{"compound": "rubidium lithium selenide RbLiSe", "space_group": "P4/nmm", "method": "r2SCAN+rVV10", "mean onsite force constant of the rubidium atoms [N/m]": 35, "mean onsite force constant of the lithium atoms [N/m]": 38, "mean onsite force constant of the selenium atoms [N/m]": 62}
{"compound": "Sc2CrS4", "space_group": "I41/amd", "method": "r2SCAN meta-GGA", "incompressibility [GPa]": 63}
{"compound": "Ti-In compound Ti4In3", "space_group": "P6/mmm", "method": "HSE12s+SOC", "computed electronic band gap [eV]": 0.0}
{"compound": "V2C(010) (Pbcn)/SrCN2(11-20) (R-3m) junction", "method": "r2SCAN+rVV10", "remark": "this method failed a lab check: work of separation", "work of separation W_sep [J m-2]": 1.60}
{"compound": "C12H22N2O2S2", "space_group": "P-1", "method": "r2SCAN+rVV10", "energy offset between the first and second valence bands [eV]": 0.12}
{"compound": "HfCuZn2", "space_group": "F-43m", "method": "r2SCAN meta-GGA", "interband part of Im ε(ω) at a photon energy of 0.5 eV": 1.3, "interband part of Im ε(ω) at a photon energy of 0.75 eV": 5.4, "interband part of Im ε(ω) at a photon energy of 1 eV": 8.9, "interband part of Im ε(ω) at a photon energy of 1.25 eV": 13, "interband part of Im ε(ω) at a photon energy of 1.5 eV": 19, "interband part of Im ε(ω) at a photon energy of 2 eV": 19}
{"compound": "Sr8AuGa2", "space_group": "Cm", "method": "r2SCAN meta-GGA", "m(Au) [Bohr magnetons]": -0.03, "m(Ga) [Bohr magnetons]": -0.07}
{"compound": "Sm3WO9B", "space_group": "P6_3", "system": "absolute temperature 300 K", "method": "r2SCAN meta-GGA", "lattice contribution to the thermal conductivity along a within one grain of size 100 nm [W/(m·K)]": 2.1, "single-grain lattice thermal conductivity κl (b axis, 100 nm grain) [W/(m·K)]": 2.1, "grain-interior phonon thermal conductivity parallel to c at 100 nm grain size [W/(m·K)]": 2.4}
{"compound": "AuNb4SiC2", "space_group": "P-6m2", "system": "P_C, substituted fraction x = 1/8", "method": "PET-OMAD-S (machine-learned potential)", "substitution energy [eV]": 0.9}
{"compound": "Ima2 Sr2In2O5(100) on I-42d CdSiAs2(101)", "method": "r2SCAN+rVV10 with HSE06 band edges", "VBM of Sr2In2O5 relative to CdSiAs2 [eV]": -0.39, "CBM of Sr2In2O5 relative to CdSiAs2 [eV]": 0.46}
{"compound": "Mg-Sc-Ti-Co compound MgScTi4Co6", "space_group": "I4/mmm", "system": "at 10 GPa", "method": "PBEsol+DMFT", "largest local d moment surviving at long times in the paramagnet [Bohr magnetons]": 0.297, "largest unscreened (instantaneous) d-shell local moment [Bohr magnetons]": 1.617, "m*/m_band": 1.399}
{"compound": "BiSr2Ba2SbO", "space_group": "I4mm", "system": "absolute temperature 300 K", "method": "r2SCAN+rVV10", "phononic part of the thermal conductivity [W/(m·K)]": 1.6, "isotopically pure lattice thermal conductivity [W/(m·K)]": 1.6, "κL at 100 nm grain size [W/(m·K)]": 1.1, "thermal diffusivity of the lattice [mm²/s]": 1.3, "constant-volume volumetric heat capacity ρc_v [MJ/(m³ K)]": 1.20, "heat-capacity-weighted anharmonic phonon linewidth as a percentage of frequency": 5.5}
{"compound": "V6CrCo", "space_group": "Pm-3", "method": "r2SCAN meta-GGA", "Néel temperature TN [K]": 109, "mean-field critical temperature [K]": 170, "TCW [K]": 136, "bandwidth of the spin-wave dispersion [meV]": 151, "highest magnon speed [km s⁻¹]": 19, "slowest magnon speed [km s⁻¹]": 15}
{"compound": "TmCoGe2", "space_group": "Cmcm", "method": "r2SCAN meta-GGA", "unscreened Drude plasma energy [eV]": 4.79, "smallest principal Drude plasma energy ħω_p [eV]": 2.75, "lowest plasmon energy [eV]": 17.03, "solar-weighted absorptance of an optically thick sample [%]": 47, "VLT (10 nm film) [%]": 37, "spectral width of the hyperbolic regime [eV]": 0.00}
{"compound": "C7H24NNaO5S2", "space_group": "P-1", "method": "r2SCAN+rVV10", "C 2p electron count per atom (filled states)": 2.9, "occupied C 2p band centre relative to the VBM [eV]": -5.32, "O 2p electron count per atom (filled states)": 5.0, "occupied O 2p band centre relative to the VBM [eV]": -4.83, "N 2p electron count per atom (filled states)": 3.3, "occupied N 2p band centre relative to the VBM [eV]": -5.94}
{"compound": "FeCaSbO5", "space_group": "C2/c", "method": "r2SCAN+U", "Fe 3d electron count per atom (filled states)": 5.7, "occupied Fe 3d band centre relative to the VBM [eV]": -4.98, "Sb 5s electron count per atom (filled states)": 0.6, "occupied Sb 5s band centre relative to the VBM [eV]": -8.12, "Sb 5p electron count per atom (filled states)": 1.0, "occupied Sb 5p band centre relative to the VBM [eV]": -4.75}
{"compound": "silver thallium iodide AgTlI2", "space_group": "I4/mcm", "system": "at 2 GPa", "experiment": "AgTlI2 (I4/mcm) at ambient pressure: volume = 33.30 Å³/atom (diffraction)", "method": "HSE06 hybrid DFT", "V/N [Å^3/atom]": 32}
{"compound": "ZrSiS", "space_group": "P4/nmm", "experiment": "resistivity = 19.4 μΩ cm (tetragonal layered, single crystal, in the basal plane, 300 K, electrical transport)", "method": "r2SCAN meta-GGA", "electron-phonon resistivity at 300 K [μΩ-cm]": 19}
{"compound": "PrScO3(001) (Pnma)/Si(100) (Fd-3m), fit 3", "method": "r2SCAN+rVV10 with HSE06 band edges", "remark": "4f levels left out", "VBM of PrScO3 relative to Si [eV]": -3.67, "CBM of PrScO3 relative to Si [eV]": 1.28}
{"compound": "P63/mmc K3Sb(0001) on P-421m AgYTe2(001)", "method": "r2SCAN+rVV10", "work of separation W_sep [J m-2]": 0.42, "shortest interatomic distance across the interface [Å]": 3.01, "interfacial dipole [eV]": -1.85}
{"compound": "Mn-Pt-Zn compound MnPt2Zn6", "space_group": "C2/m", "method": "r2SCAN meta-GGA", "net magnetization [μ_B/atom]": 0.5}
{"compound": "Sc4Sb3Se", "space_group": "Cmmm", "method": "PBEsol + SOC", "temperature coefficient of resistance (TCR) at 300 K [% per K]": 0.37, "volume resistivity at 77 K [μΩ-cm]": 3.1, "resistivity of a 8 nm nanowire along the most favorable of the three axes at 300 K [μΩ-cm]": 37, "300 K current-weighted mean free path of conduction electrons [nm]": 11, "transport relaxation time τtr (Drude model, 300 K) [fs]": 17, "electronic thermal conductivity κe at 300 K estimated using the Wiedemann-Franz law [W/(m·K)]": 33}
{"compound": "BaSr2Ga2Sn2", "space_group": "Immm", "method": "r2SCAN meta-GGA", "average Ba Bader charge [e]": 1.21, "average Sr Bader charge [e]": 1.35, "average Ga Bader charge [e]": -0.60, "average Sn Bader charge [e]": -1.35}
{"compound": "Cs-Th-Pt compound Cs8ThPt6", "space_group": "R-3", "method": "r2SCAN+rVV10", "enthalpy of formation [eV atom⁻¹]": -0.2}
{"compound": "Ag2ZnSnTe4", "space_group": "I-4", "method": "HSE06 hybrid DFT", "computed smallest direct band-gap energy Eg,dir [eV]": 0.84}
{"compound": "Na5P3O10·6H2O", "space_group": "P-1", "method": "r2SCAN+rVV10", "electron effective mass m* [m_0]": 0.54}
{"compound": "Nb2W6Mo3", "space_group": "C2/m", "method": "r2SCAN meta-GGA", "shear modulus of elasticity [GPa]": 126, "E [GPa]": 328, "Poisson coefficient": 0.30, "ρ [g/cc]": 14.7, "modulus of hydrostatic compression [GPa]": 277, "AU": 0.16}
{"compound": "In7P2As2Sb3", "space_group": "R3m", "system": "uniaxially strained by -1.2% along [0001]", "method": "DFT (PBEsol)", "lowest optical phonon frequency at Γ (imaginary shown as negative) [cm-1]": 21.42}
{"compound": "tantalum niobium silicide TaNbSi", "space_group": "Fmmm", "method": "r2SCAN meta-GGA", "average interband contribution to Im(ε) in the 800–2500 nm range": 35}
{"compound": "Y-Au-In compound YAuIn2", "space_group": "Cmcm", "method": "r2SCAN meta-GGA", "enthalpy of formation [eV atom⁻¹]": -0.6}
{"compound": "cobalt hafnium fluoride CoHfF6", "space_group": "R-3", "method": "r2SCAN+U and HSE06", "wavenumber of the most intense infrared band [cm-1]": 495, "integrated IR intensity (strongest peak) [km/mol]": 1163, "total IR intensity [km/mol]": 2486, "frequency of the highest polar LO mode [cm-1]": 618}
{"compound": "CdAg4Ge2S7", "space_group": "Cc", "method": "r2SCAN meta-GGA", "main Raman peak position [cm-1]": 366, "area percentage of the strongest Raman peak": 17, "Raman efficiency of the strongest peak [×10⁻⁹ per cm per sr]": 2100, "Raman scattering efficiency integrated over the whole spectrum [×10⁻⁹ per cm per sr]": 12000, "average high-frequency dielectric constant ε∞": 6.63}